DFT results

orthorhombic CaTiS3 (Pnma); HSE06+SOC; intrinsic a-axis thermopower at 600 K -173 μV/K; intrinsic a-axis thermopower at 900 K -170 μV/K; thermoelectric power of the undoped crystal parallel to the b axis at 600 K -34 μV/K; thermoelectric power of the undoped crystal parallel to the b axis at 900 K -91 μV/K; c-axis Seebeck coefficient α_c (undoped, T = 600 K) 23 μV/K; c-axis Seebeck coefficient α_c (undoped, T = 900 K) -23 μV/K
B2 RuGa; r2SCAN; average volume per atom 13.5 Å3/atom [lab value: volume 13.64 Å³/atom (diffraction)]
tetragonal Y2ZrZn (P4/mmm); r2SCAN (remark: The state that began with all its spins parallel has lost its moments, and lies 27 meV per spin above this order in r2SCAN, which is far less than parallel spins do in the model. So its spins don't follow the model, and none of these values can be relied on); avg. spin mag. moment per Zr (own + induced) 0.96 Bohr magnetons
monoclinic NiAl3O5 (P2/m); r²SCAN+U; max. atomic moment 1.04 Bohr magnetons; spontaneous magnetization 0.00 T; energy change from FM to the most stable non-FM ordering -7 meV per magnetic atom
cubic CaScZnGa (F-43m); PBEsol; Θ_D (elastic) 351.4 K
cubic BeCr2Se4 (Fd-3m); r2SCAN; Cr 3d electron count per atom (filled states) 4.7; barycentre of the filled part of the Cr 3d band referenced to the valence band edge E_v -2.29 eV; Se 4p electron count per atom (filled states) 4.6; barycentre of the filled part of the Se 4p band referenced to the valence band edge E_v -3.09 eV
monoclinic RbCr3S5 (C2/m); r²SCAN shifted to the HSE06 gap; calculated offset of the absorption onset above the band gap 0.45 eV; direct optical absorption onset E_onset at 10 μm⁻¹ 2.71 eV; coefficient of direct absorption for 589 nm light 0.00 per μm; photovoltaic efficiency limit of a 0.5 μm film from direct optical transitions 9.8 %
tetragonal YbCo2Si2 (I4/mmm); r2SCAN; interband contribution to ε_2 at 3 eV 9.6; interband contribution to ε_2 at 5 eV 6.0
orthorhombic MgPdSn2 (Cmcm); r2SCAN; Bader volume averaged over Mg sites 7.9 Å³; Bader volume averaged over Pd sites 25.6 Å³; Bader volume averaged over Sn sites 26.4 Å³
Ti on InP(110); r2SCAN; interface energy E_int -2.02 J m-2
orthorhombic MgIrO4 (Pnc2); r2SCAN; vibrational free energy at 50 K 75 meV per atom; vibrational free energy at 100 K 74 meV per atom; vibrational free energy at 200 K 67 meV per atom; vibrational free energy at 298 K 54 meV per atom; vibrational free energy at 600 K -20 meV per atom; vibrational free energy at 1000 K -174 meV per atom
hexagonal Rb3AuO (P6_3/mmc); r²SCAN+rVV10; Rb 4p electron count per atom (filled states) 6.0; barycentre of the filled part of the Rb 4p band referenced to the valence band edge E_v -11.16 eV; Au 5d electron count per atom (filled states) 10; barycentre of the filled part of the Au 5d band referenced to the valence band edge E_v -3.18 eV; O 2p electron count per atom (filled states) 5.4; barycentre of the filled part of the O 2p band referenced to the valence band edge E_v -0.42 eV
orthorhombic Sc2Pd2Ge3 (Cmcm); PET-OMat-S (machine-learned potential); average volume per atom 18.0 Å3/atom
cubic Si (Fd-3m), Sb interstitial migration, diamond-cubic, charge state +1; r2SCAN (remark: In r2SCAN a form with the displaced host atom further from the guest, or the host further rearranged, lies up to 0.3 eV below the lowest compact form); migration barrier for 3D percolation 1.03 eV
trigonal CsRb2At3 (P-3m1); r²SCAN+rVV10; main component V_zz of the EFG tensor at Cs -1.68 ×10²¹ V/m²; η_Q(Cs) 0.00; Cs NQCC (absolute value) 0.139 MHz; highest nuclear quadrupole resonance frequency of cesium 0.030 MHz; main component V_zz of the EFG tensor at Rb 0.36 ×10²¹ V/m²; η_Q(Rb) 0.00
monoclinic MgV6O15 (100) surface (Cm), O-terminated, with O and O beneath; r2SCAN; work function 6.38 eV
tetragonal LiMnSb (P4/nmm), neutral Sb on the Mn site (Sb_Mn), periodic cell with 24 atoms; PBEsol+DMFT; largest paramagnetic-state d-shell local moment at long times 4.726 Bohr magnetons; largest instantaneous d-electron local moment 4.756 Bohr magnetons
orthorhombic NaLiMgCl4 (Imma); r2SCAN; E_above_hull 19 meV per atom; cohesive energy E_c 3.47 eV per atom; D_calc 2.11 g cm⁻³
AlI2Cl (Cm); r²SCAN+rVV10; E_above_hull 55 meV per atom; cohesive energy E_c 3.04 eV per atom; D_calc 3.58 g cm⁻³; energy of formation including the spin-orbit interaction -1.042 eV per atom
Sc3ZrPt12 (P4/mmm); r2SCAN; N(E_F) including spin-orbit coupling 0.62 per eV per atom; cohesive energy E_c including the spin-orbit interaction 6.05 eV per atom
RbB3O5 (C2/c); r2SCAN; electron m* at 8° relative to [101] 0.47 mₑ; electron effective mass m_e* along the b direction 0.62 mₑ; electron m* at 4° relative to [10−1] 0.68 mₑ
tetragonal Sr2CaAu2 (P4/mbm); r2SCAN; density of electronic states at ε_F 0.70 per eV per atom
In3AlN4 (Cm), (001) surface, ending in half a plane of In over N, from the bulk band edges; r2SCAN; surface electron affinity χ 3.81 eV
tetragonal Ta4Ru5Sn (P4/mmm); r2SCAN; average Bader charge of Ta 1.23 e; average Bader charge of Ru -1.08 e; average Bader charge of Sn 0.49 e